First-principles data

When LaRu$_{3}$Si$_{2}$ [P6/mmm, #191] (uniaxial strain ∥ [0001]: -1.5%) is calculated with DFT (PBE), the lowest zone-center optical phonon frequency (negative if imaginary) is 51.43 cm⁻¹.
We ran r2SCAN+U on CoPt$_{3}$O$_{6}$ [Cmmm, #65] and found that its ρ$_{calc}$ is 10.99 g/cm³ and its decomposition energy ΔE$_{d}$ (compound minus competing phases) is -35 meV/atom.
As measured, Si (Fd-3m) has a smallest direct gap of 3.4 eV (298 K, at Γ). When diamond cubic Si [Fd-3m] is calculated with SCC-DFTB (tight binding), the theoretical minimum direct energy gap is 1.268 eV.
We ran r2SCAN+U on MnVO$_{4}$ [Cc, #9] and found that its theoretical direct band gap is 0.66 eV.
In experiments on ZrN (Fm-3m), the volume is 11.99 Å³/atom (diffraction). We ran PET-MAD-S 1.6 (machine-learned potential) on rock-salt ZrN [Fm-3m] and found that its volume per atom is 12.2 Å³/atom.
We ran r2SCAN+rVV10 on ordered Hf$_{0.5}$Zr$_{0.5}$I$_{3}$ [P31m, #157] and found that its ρ$_{calc}$ is 5.63 g/cm³, its decomposition energy ΔE$_{d}$ (compound minus competing phases) is -3 meV/atom and its energy of cohesion is 3.73 eV/atom.
We ran DFT (PBEsol) on AlBN$_{2}$ [P3m1, #156] (under biaxial strain of +2.4% in the (10$\bar{1}$0) plane, other dimensions fixed) and found that its average nearest-neighbor distance ⟨d$_{NN}$⟩ is 1.655 angstrom, its distance from nitrogen to the closest atom in its first coordination shell is 1.541 angstrom and its longest N–X distance (X = first-shell neighbor) is 1.938 angstrom.
When MnRhAs (P-62m) is measured, the volume is 15.02 Å³/atom (diffraction). When MnRhAs [P4/nmm, #129] is calculated with DFT (r2SCAN), the volume per atom is 15.4 Å³/atom.
We ran MACE-MPA-0 (machine-learned potential) on SrAl4 [I4/mmm] and found that its lowest zone-center optical phonon frequency (negative if imaginary) is 93.68 cm⁻¹.
Experimentally, ZnWO4 (P2/c) has a density of 7.8 g/cm³ (experimental density). We ran DFT (r2SCAN) on ZnWO4 [P2/c] and found that its ρ$_{calc}$ is 7.91 g/cm³, its decomposition energy ΔE$_{d}$ (compound minus competing phases) is -54 meV/atom and its energy of cohesion is 5.61 eV/atom.
We ran DFT (r2SCAN) on Sc2Ni12P7 [P-6] and found that its hyperbolic bandwidth is 0.00 eV, its CIE 1976 a,b chroma is 6, its L* is 74, its a* (CIE 1976 L*a*b*) is -1, its b* is 6 and its plasma energy (minimum over polarisation directions) is 1.19 eV.
Measurements on Pb(SCN)2 (C2/c) find a formation enthalpy of 27.5 kcal/mol (298 K). When lead(II) thiocyanate [P$\bar{4}$m2, #115] is calculated with DFT (r2SCAN), the formation energy from the elements is 0.13 eV/atom.
When a Bi atom occupying a Te lattice site (6-fold site) in InSbSTe$_{2}$ [R3m, #160] (sublattice concentration 1/14) is calculated with DFT-LDA (remark: doubtful: it includes the strain energy of another functional's geometry), the substitutional energy is 0.88 eV.
We ran DFT (PBEsol) on ZrBeB [P6$_{3}$/mmc, #194] and found that its electron-phonon resistivity at room temperature along the direction of highest conductivity is 13.89 uOhm cm, its ratio of the largest to the smallest principal resistivity is 1.12, its electron-phonon resistivity at 77 K in the Ziman approximation is 1.04 uOhm cm, its phonon-limited temperature coefficient of resistivity α (300 K) is 0.463 % per K, its Drude transport lifetime τ$_{tr}$ at room temperature is 11.7 fs and its ħω_p (PBEsol) is 5.39 eV.
When Mg$_{2}$TiS$_{4}$ [Cmmm, #65] is calculated with DFT (r2SCAN), the formation energy from the elements is -1.57 eV/atom.
We ran LAK on a Tl atom occupying a Pb lattice site (site 3 of 3) in MgPb$_{3}$O$_{4}$ [P4mm, #99] (sublattice concentration 1/12) and found that its maximum spin magnetic moment on a single atom is 0.102 μ_B.
We ran DFT (PBE) on ordered TaAs$_{0.5}$P$_{0.5}$ (100) [Imm2, #44] (5.0 Å thick film) and found that its density of states N(E) averaged over approximately E$_{F}$ ± 0.2 eV is 0.691 states/eV per atom.
When Rb4Ta3SbO12 [R-3m] is calculated with DFT (r2SCAN), the formation energy from the elements is -2.56 eV/atom.
We ran r2SCAN+U on Cs$_{4}$V$_{3}$F$_{10}$ [C2/m, #12] and found that its formation energy from the elements is -3.03 eV/atom.
We ran r2SCAN+U on CsMnCrF$_{6}$ [P4$_{1}$22, #91] and found that its formation energy from the elements is -3.08 eV/atom.
When CaRh2PdB2 [Cmmm] is calculated with DFT (r2SCAN), the magnetization M is 0.00 μ_B/atom.
When SrNiIn$_{2}$ [Cmcm, #63] is calculated with DFT (r2SCAN), the incompressibility is 52 GPa.
We ran DFT-LDA on antiperovskite Sr3NSb [Pm-3m] (+2.4% biaxial strain in the (111) plane) and found that its strain energy per atom is 11.11 meV/atom and its direction-averaged in-plane stress σ$_{ip}$ (positive for tension) is 2.726 GPa.
We ran hybrid DFT (HSE06) on RbSnF$_{3}$ [P31c, #159] and found that its theoretical direct band gap is 5.50 eV.
When PtCu$_{3}$ [Pm$\bar{3}$m, #221] (uniaxial strain ∥ [001]: +2.4%) is calculated with PET-OMat-S (machine-learned potential), the lowest zone-center optical phonon frequency (negative if imaginary) is 127.8 cm⁻¹.
We ran DFT (PBE) on Ho$_{4}$OsBr$_{4}$ [C2/c, #15] and found that its ρ$_{calc}$ is 7.43 g/cm³ and its decomposition energy ΔE$_{d}$ (compound minus competing phases) is -41 meV/atom.
In experiments on ZrSiO4 (I41/amd), the thermal conductivity is 5.1 W/(m K) (zircon, 298 K). When zirconium orthosilicate [I4$_{1}$/amd, #141] (temperature: 300, grain: 20) is calculated with Boltzmann equation in PET-MAD, on a structure that the potential relaxed and DFT didn't, the average lattice thermal conductivity at room temperature from the Boltzmann transport equation with a machine-learned potential is 23.14 W/m·K, the MLIP-BTE lattice thermal conductivity κ$_{L}$ in the best-conducting direction at room temperature is 29.36 W/m·K, the lattice thermal conductivity along the least conductive direction at room temperature (BTE, machine-learned potential) is 20.03 W/m·K, the lattice thermal conductivity anisotropy ratio κ$_{max}$/κ$_{min}$ at room temperature (BTE, machine-learned potential) is 1.47, the isotopically pure mean κ$_{L}$ at room temperature (MLIP, BTE) is 23.68 W/m·K and the mode-averaged relative phonon linewidth ⟨Γ/ω⟩ (MLFF + BTE, 300 K) is 0.8 %.
As measured, SnO2 (P42/mnm) has a highest zone-centre phonon of 782 cm⁻¹ (rutile, single crystal, B2g). We ran MACE-MPA-0 (machine-learned potential) on cassiterite (stannic oxide) (remark: without LO-TO splitting) and found that its highest optical phonon frequency at Γ is 706 cm⁻¹.
We ran DFT (r2SCAN) on Fe$_{5}$Co$_{4}$Sn [R$\bar{3}$m, #166] and found that its formation energy from the elements is -0.02 eV/atom.
When Sr$_{2}$Cr$_{2}$N$_{5}$ [C2/c, #15] is calculated with DFT (r2SCAN), the maximum local magnetic moment is 0.16 μ_B, the magnetization is 0.03 T, the absolute DOS spin polarization at E$_{F}$ is 51 % and the lowest energy among non-FM spin configurations, referenced to FM is 4 meV per magnetic atom.
In experiments on BaZn2As2 (I4/mmm), the band gap is 0.23 eV (tetragonal ThCr2Si2-type (beta), ceramic, four-probe dc conductivity). We ran hybrid DFT (HSE06) on β-BaZn$_{2}$As$_{2}$ and found that its theoretical E$_{g}$ is 0.28 eV.
When YScCo₄Si₄ [P4/mmm] is calculated with DFT (r2SCAN), the plasma energy (minimum over polarisation directions) is 3.41 eV and the principal plasma energy ratio ħω_p,mid/ħω_p,max is 0.75.